Within r²SCAN, La6IrAg2 (P21/c) is found to have a Bader partial charge averaged over La sites of 0.89 e, a Bader partial charge averaged over Ir sites of -2.05 e and a Bader partial charge averaged over Ag sites of -1.66 e.
ReN2 (Pa-3) was studied in r²SCAN, where its V/N equals 9.9 Å^3/atom.
LaRu₂Si₂ (#139) was studied in r²SCAN, where its formation enthalpy equals -0.94 eV per atom.
LuNiO3 (Imma) was studied in r²SCAN, where its magnetic moment per atom equals 0.20 Bohr magnetons per atom.
Within DD-RSH-CAM, a carbon substitutional on oxygen in zinc selenite (#62) (on the 8d position, fractional coordinates 0.19, 0.08, 0.37) (remark: further charges may be stable) is found to have a trap level Et − Ev (2+/4+) of 2.38 eV, a trap depth Ec − Et (2+/4+) of 3.95 eV, a trap level Et − Ev (0/2+) of 2.95 eV, a trap depth Ec − Et (0/2+) of 3.37 eV, a trap level Et − Ev (−/0) of 3.16 eV and a trap depth Ec − Et (−/0) of 3.16 eV.
CaRu₄Sn₆ (#121) was studied in r²SCAN (remark: metallic, and in good metals electrons carry most of the heat), where its ratio of bulk to shear moduli (K/G) equals 2.16, its longitudinal speed of sound equals 4.87 km/s, its shear-wave speed cs equals 2.61 km/s, its Debye-averaged speed of sound equals 2.91 km/s, its T_Debye equals 313 K and its κL,min equals 0.73 W/m·K.
Within r²SCAN, the (001) facet of Ba₂La₂FeCrTi₂O₁₂ (#6) is found to have a γ_surf of 1.21 J/m².
the tantalum carbide (100) [Fm3̄m]/GST(0001) [P3̄m1] interface was studied in r²SCAN+rVV10 (remark: this method failed a lab check: work of separation), where its W_sep equals 0.633 J/m².
C₁₄H₁₈BrNO₃ (#2) was studied in r²SCAN+rVV10, where its me* equals 13.00 m₀.
Within r²SCAN, CaLa₂Ni₄Al₂ (#12) is found to have a bare plasma frequency ωpl of 3.21 eV, an RMS Fermi velocity of 3.69 ×10⁵ m/s, a resistivity–mean free path product (ρλ) of 18.6 ×10⁻¹⁶ Ω m², a lowest free-carrier plasma energy of 2.56 eV, a maximum plasma frequency of 4.04 eV and an electrical resistivity times electron mean free path (ρ·λ) for transport along the best axis of 12.7 ×10⁻¹⁶ Ω m².
Within r²SCAN, CuCmS₂ (#14) is found to have a largest spin magnetic moment in an atom-centered sphere of 6.69 μ_B and an energy by which the best altermagnetic configuration is favored over the best non-altermagnetic one of -0.9 meV per magnetic atom.
MgZr₂O₅ (#63) was studied in a hybrid's calculation of manganese's light (HSE06 ΔSCF on r²SCAN+U's structure, scaled to measurement), where its Mn²⁺ emission energy equals 1.87 eV.
Within r²SCAN with HSE06 band edges, a boron substitutional on silicon in ordered Ba₁.₅Ca₀.₅Si (#72) (remark: further charges may be stable) is found to have a no. of unpaired electrons for defect charge +2 of 1 and a no. of unpaired electrons for defect charge 0 of 1.
Interstitial Ru in monoclinic ZrO2 (P21/c) was studied in r²SCAN with HSE06 band edges (remark: further charges may be stable), where its trap level Et − Ev (3+/4+) equals 1.28 eV, its trap depth Ec − Et (3+/4+) equals 3.93 eV, its trap level Et − Ev (2+/3+) equals 1.96 eV, its trap depth Ec − Et (2+/3+) equals 3.25 eV, its trap level Et − Ev (2−/0) equals 4.46 eV and its trap depth Ec − Et (2−/0) equals 0.74 eV.
a titanium(101̄0) [P6₃/mmc] contact on lanthanum oxychloride (001) [P4/nmm] was studied in r²SCAN+rVV10 with HSE06 band edges (remark: this method failed a lab check: a barrier's change between two metals on one substrate), where its electron Schottky barrier equals 1.09 eV and its hole Schottky barrier equals 4.51 eV.
Ti₂CoPd₂Si₄ (#164) (in the unit cell of Ti₂CoNi₂Si₄) was studied in GGA-PBEsol, where its elastic constant C33 equals 320.0 GPa, its elastic constant C44 equals 10.65 GPa, its VRH Poisson's ratio equals 0.440, its longitudinal sound velocity vl (polycrystalline) equals 6.712 km/s, its transverse sound velocity vt of the polycrystalline aggregate equals 2.198 km/s and its Debye temperature from elastic wave velocities equals 311.6 K.